Task: estimate the r²SCAN result for ScCo3GeC (space group P6/mmm).
Answer: elastic constant (C11) 359 GPa, elastic constant (C12) 135 GPa, elastic constant (C13) 107 GPa, elastic constant (C33) 493 GPa and elastic constant (C44) 80.7 GPa

Task: estimate the r²SCAN result for Mg2TiAl5 (space group I4/mmm).
Answer: colour CIELAB (L*) 83, colour CIELAB (a*) 2, colour CIELAB (b*) -1 and colour CIELAB (C*) 2

Q: What does r²SCAN give for Ti3Mn2Ge3 (space group P63/mcm)?
A: The magnetic moment is 0.00 μB/atom.

Q: What does r²SCAN give for YFe2Ge2 (space group I4/mmm)?
A: The volume is 16.7 Å³/atom.

Task: estimate the PBEsol on HSE06 bands + spin-orbit coupling result for Sc2InAlN4 (space group Pm) (under biaxial strain of +1% in the (010) plane).
Answer: electron mobility at 300 K (mean over directions) 426.0 cm²/(V s), electron mobility at 300 K (in the strained plane, on average) 373.8 cm²/(V s), electron mobility at 300 K (normal to the strained plane) 530.4 cm²/(V s), hole mobility at 300 K (mean over directions) 10.67 cm²/(V s), hole mobility at 300 K (in the strained plane, on average) 14.84 cm²/(V s) and hole mobility at 300 K (normal to the strained plane) 2.346 cm²/(V s)

Q: What does r²SCAN give for KTaSi3O9 (space group P-6c2)?
A: The mean Bader basin volume (K) is 21.3 Å³, the mean Bader basin volume (Ta) is 8.8 Å³, the mean Bader basin volume (Si) is 2.8 Å³ and the mean Bader basin volume (O) is 16.9 Å³.

Task: estimate the r²SCAN result for ordered Hf0.25Zr0.75Ru (space group R-3m).
Answer: mean Bader basin volume (Hf) 13.2 Å³, mean Bader basin volume (Zr) 12.9 Å³ and mean Bader basin volume (Ru) 21.4 Å³

Q: What does HSE give for a (1 1 0) slab of Cd2SnGeP4 (space group I-4) (CdGeP2-terminated, with P beneath, from the bulk band edges)?
A: The surface ionization energy is 5.66 eV.

Task: estimate the r2SCAN+rVV10 result for Cs2Hg6S7 (space group P42nm).
Answer: energy above hull 5 meV/atom, cohesive energy 2.38 eV/atom, density 6.87 g/cm³ and formation energy with spin-orbit coupling -0.552 eV/atom
When it is measured, the density is 6.789 g/cm³ (tetragonal, 215 K, calculated from X-ray cell).

Task: estimate the r2SCAN+U result for Mn13FeSi2O22 (space group P-3m1).
Answer: formation energy -2.15 eV/atom

Task: estimate the r2SCAN+U result for CaVSi4O11 (space group Pna2_1).
Answer: magnetic moment 0.00 μB/atom

Task: estimate the r²SCAN result for Pr2NCl (space group P63/mmc).
Answer: distance of the first peak above the first inflection 0.5 eV

Q: What does r2SCAN with HSE06 band edges give for Ta2AlC on AlGaN2(0001) (remark: this method failed its lab check)?
A: The electron barrier is 2.18 eV and the hole barrier is 2.00 eV.

Task: estimate the r²SCAN result for Ca2MgBiN (space group P4/mmm) (remark: without LO-TO splitting).
Answer: highest zone-center phonon 409 cm-1

Q: What does r2SCAN with HSE06 band edges give for a vacancy on the K sublattice in K2Zr(BO3)2 (space group R-3m) (in the growth environment that most promotes this defect) (remark: further charges may be stable)?
A: The formation energy with Fermi level at valence band top (charge 0) is 1.60 eV and the formation energy with Fermi level at valence band top (charge -1) is 2.49 eV.

Q: What does r²SCAN give for B1 SrO?
A: The calculated least direct gap is 3.88 eV.
Measurements on it find a smallest direct gap of 5.79 eV (NaCl structure, 2 K, at X).

Task: estimate the r2SCAN with HSE06 band edges result for Br replacing Se in pyrite-type MgSe2 (in the growth environment that most promotes this defect).
Answer: formation energy with Fermi level in mid gap 1.24 eV

Task: estimate the r2SCAN+rVV10 result for CaSn4Te5 (space group Immm).
Answer: rms displacement along one axis at 0 K (Ca) 0.055 Å, rms displacement along one axis at 0 K (Sn) 0.048 Å and rms displacement along one axis at 0 K (Te) 0.041 Å

Q: What does r2SCAN-L give for ScCu2Ga3 (space group P6/mmm)?
A: The calculated band gap is 0.00 eV.

Q: What does r²SCAN give for Al4GeO8 (space group F-43m)?
A: The formation energy is -2.73 eV/atom.

Task: estimate the DD-RSH-CAM result for Al replacing Be in Ag2BeSiS4 (space group I-4).
Answer: transition level above valence band (+1/-1) 3.51 eV and transition level below conduction band (+1/-1) 0.42 eV

Task: estimate the r2SCAN+rVV10 result for LaPd3(100) (Pm-3m)/CaTi2O4(001) (Cmcm), fit 2.
Answer: work of separation 2.05 J/m², shortest distance across 2.71 Å and contact potential 2.09 eV

Task: estimate the r2SCAN+rVV10 result for PdCu3(111) (Pm-3m)/Ti6O(0001) (P-31c).
Answer: work of separation 4.33 J/m², shortest distance across 2.46 Å and contact potential 0.30 eV

Task: estimate the rev-vdW-DF2 result for PbMgPF (space group P4/nmm).
Answer: bulk modulus 55 GPa

Q: What does r²SCAN give for Sr2PtAu3Sn4 (space group P-4m2)?
A: The calculated band gap is 0.00 eV.

Task: estimate the rVV10 result for C6H8Ga2O4 (space group P-1).
Answer: lowest optical phonon at the zone centre (negative if imaginary) 81.05 cm⁻¹

Task: estimate the r2SCAN+rVV10 result for Bi and Te on each other's sites in Bi3Te2S (space group P-3m1) (charge: 0).
Answer: energy to exchange two nearby atoms 0.11 eV

Q: What does r²SCAN give for a (10-11) slab of Sr2Mg17 (space group P6_3/mmc) (terminated by 2 Mg (out of 3 Mg), with Sr beneath and, on the other side, terminated by Mg (out of 3 Mg), with Sr beneath)?
A: The mean surface energy is 0.76 J/m² and the mean tensile surface stress averaged over directions is 0.3 N/m.

Q: What does PBE+D3 give for ilmenite-type MgSiO3?
A: The elastic constant C33 is 354 GPa, the elastic constant C44 is 102 GPa and the elastic constant C66 is 145 GPa.
Experimentally, MgSiO3 (R-3) has a C33 of 382 GPa (ilmenite, single crystal), a C44 of 104 GPa (single crystal, Brillouin spectroscopy at room conditions) and a C66 of 152 GPa (ilmenite, single crystal).

Q: What does HSE give for NbAu3 (space group P4/mmm)?
A: The calculated band gap is 0.00 eV.

Q: What does r2SCAN+rVV10 give for GeTe(100) (Fm-3m)/BaZrO3(100) (Pm-3m), fit 3?
A: The work of separation is 0.656 J/m², the shortest distance across is 1.80 Å and the interface dipole is 2.04 eV.

Task: estimate the r²SCAN result for interfacial Se_Si in the abrupt model of SiO2 on Si(001) (1.69×10¹⁴/cm²) (remark: another sort of site lies lower; energies inside the oxide are probably several eV too high; a lone dopant may differ; an idealized interface; this method failed its lab check).
Answer: energy relative to the main interface site (in place of O, in the interior of SiO2) -0.86 eV and energy relative to the main interface site (in place of Si, in the interior of SiO2) 7.54 eV